First-principles data

Ca2Zn3Al6 in P-62m by r²SCAN -> volume per atom 19.6 Å3/atom
Cr1 N4 Ti1 W2 in #156, (0001) biaxial strain, ε = -3.6% by CHGNet 0.3.0 (machine-learned potential) -> volume per atom 9.3 Å3/atom
Ge2 Pt2 Se1 Te1 in #4, -2% axial strain in the [010] direction by HSE06 -> volume per atom 19.2 Å3/atom
Al1 H1 O2 in #160 by r²SCAN -> volume per atom 7.8 Å3/atom [experiment: Al1 H1 O2 (Pnma): volume = 7.38 Å³/atom (diffraction)]